First-principles data

With r²SCAN, we obtain for Cr2Al (I4/mmm, tetragonal) a bare plasma frequency ω_pl of 1.03 eV, a r.m.s. Fermi speed of 2.57 ×10⁵ m/s, a resistivity–mean free path product (ρλ) of 136 ×10⁻¹⁶ Ω m², a lowest Drude plasma frequency of 0.74 eV, a plasma frequency along the direction where it is highest of 1.15 eV and a best-axis ρλ of 114 ×10⁻¹⁶ Ω m².

With r²SCAN, we obtain for CaAgAu4 (F-43m) (remark: metallic, and in good metals electrons carry most of the heat) a B/G ratio of 3.62, a v_l of 3.37 km/s, a v_t of 1.52 km/s, an average speed of sound of 1.71 km/s, a Debye temperature T_D of 188 K and a minimum phonon thermal conductivity of 0.49 W/m-K.

Calculations on LaCe2In2 (Imm2, orthorhombic) ([100] axis strained uniaxially by +1.6%) with PET-OMat-S (machine-learned potential) yield an atomic volume of 30.6 Å^3/atom.

Calculations on the (1 1 0) Al4Sb3As surface (P-43m, cubic) (terminated by Al2SbAs over Al, from the bulk band edges) with HSE yield a surface electron affinity of 3.80 eV.

With r²SCAN, we obtain for the (0001) NiPt2O6 surface (P-31m, trigonal) (terminated by a half-occupied layer of Ni over 3 O) a work function of 6.50 eV.

Calculations on NaLi2TlCl6 (R3) with r²SCAN yield a calculated direct gap E_g,dir with spin-orbit coupling included of 2.79 eV.

With r²SCAN, we obtain for Gd2Hf2O5S2 (I4/mmm, tetragonal) an average spin moment per Gd atom including induced moments of 7 μ_B.

With r²SCAN, we obtain for Ta2MnB2 (P4/mbm) a magnetization M of 0.00 μB/atom.

Calculations on PbLaInCl6 (P-31c, trigonal) with r2SCAN+rVV10 yield an electron m* (∥ c) of 35 m_0.

Calculations on NaBiSeTe (R3m, rhombohedral) with HSE yield a calculated E_g of 1.73 eV.

Calculations on the (01-12) ZnPdF6 surface (R-3, rhombohedral) with HSE06, as a correction to r2SCAN+rVV10 yield a surface IP_HSE06 of 11.01 eV and a surface HSE06 electron affinity of 7.09 eV.

With GGA-PBEsol, we obtain for Sc2ZnGeN4 (I-4) (+2.4% biaxial strain in the (110) plane, other dimensions held) a frequency of the lowest Γ-point optical mode (negative values denote imaginary frequencies) of 163.8 cm^-1, a mean high-frequency relative permittivity of 6.730 and a direction-averaged n(0) of 2.594.

With r²SCAN, we obtain for MgIrPdAl (F-43m, cubic) an imaginary part of the dielectric constant due to interband transitions at 0.5 eV of 51, an imaginary part of the dielectric constant due to interband transitions at 0.75 eV of 36, an imaginary part of the dielectric constant due to interband transitions at 1 eV of 31, an imaginary part of the dielectric constant due to interband transitions at 1.25 eV of 21, an imaginary part of the dielectric constant due to interband transitions at 1.5 eV of 18 and an imaginary part of the dielectric constant due to interband transitions at 2 eV of 12.

Calculations on Ag3PtF7 (Cm) with r²SCAN yield a n(Ag 4d) per atom summed over filled states of 9.9, a barycentre of the filled part of the Ag 4d band referenced to the valence band edge E_v of -1.36 eV, a n(Pt 5d) per atom summed over filled states of 7.4, a barycentre of the filled part of the Pt 5d band referenced to the valence band edge E_v of -4.15 eV, a n(F 2p) per atom summed over filled states of 5.6 and a barycentre of the filled part of the F 2p band referenced to the valence band edge E_v of -4.46 eV.

With r2SCAN+rVV10, we obtain for Ac2BiN (P4/nmm, tetragonal) an avg. Bader charge (Ac) of 1.83 e, an avg. Bader charge (Bi) of -1.75 e and an avg. Bader charge (N) of -1.91 e.

Calculations on Sr4Zr3TiO12 (P21, monoclinic) with HSE yield a heat of formation of -3.37 eV per atom.

With the Boltzmann equation for a metal (r2SCAN, scaled by Ziman's formula, with PBEsol's spin-orbit correction), we obtain for TiTa2AlC2 (P63/mmc, hexagonal) a phonon-limited resistivity at 77 K from the Ziman formula (r2SCAN, including any spin-orbit correction) of 2.09 μΩ cm.

With r2SCAN+rVV10, we obtain for MgAgSb (F-43m, cubic) a calculated E_g of 0.00 eV. In experiments on MgAgSb (I-4c2), the band gap is 0.16 eV (estimate from experiment).

Calculations on Cs3RbPb5Po(CO3)4F4 (R3m, rhombohedral) with PBE0 yield a heat of formation of -1.71 eV per atom.

With r²SCAN, we obtain for CsBeAsO4 (Pna21, orthorhombic) a B/G ratio of 1.80, a v_l of 4.74 km/s, a v_t of 2.68 km/s, an average speed of sound of 2.98 km/s, a Debye temperature T_D of 357 K and a minimum phonon thermal conductivity of 0.91 W/m-K.

Calculations on a ZrH2(101)/CdF2(111) stack with r2SCAN+rVV10 (remark: this method failed a lab check: work of separation) yield an interface separation energy of 1.15 J/m2.

With r²SCAN, we obtain for Y2IrIn8 (P4/mmm, tetragonal) a G of 34.7 GPa, a modulus of elasticity in tension of 90.0 GPa, a Poisson's ratio of 0.30, a ρ of 8.27 g/cm^3, a bulk modulus of elasticity of 73.2 GPa and an elastic anisotropy (universal index) of 0.08.

Calculations on Ba2PdAuSb2 (P-6m2, hexagonal) with r2SCAN+rVV10 yield a bare plasma frequency ω_pl of 3.18 eV, a r.m.s. Fermi speed of 7.18 ×10⁵ m/s, a resistivity–mean free path product (ρλ) of 35.6 ×10⁻¹⁶ Ω m², a lowest Drude plasma frequency of 0.21 eV, a plasma frequency along the direction where it is highest of 3.89 eV and a best-axis ρλ of 23.8 ×10⁻¹⁶ Ω m².

With r2SCAN+rVV10, we obtain for KZr2Se6 (Immm, orthorhombic) a bare plasma frequency ω_pl of 4.42 eV, a r.m.s. Fermi speed of 15.8 ×10⁵ m/s, a resistivity–mean free path product (ρλ) of 40.3 ×10⁻¹⁶ Ω m², a lowest Drude plasma frequency of 0.13 eV, a plasma frequency along the direction where it is highest of 7.65 eV and a best-axis ρλ of 13.5 ×10⁻¹⁶ Ω m².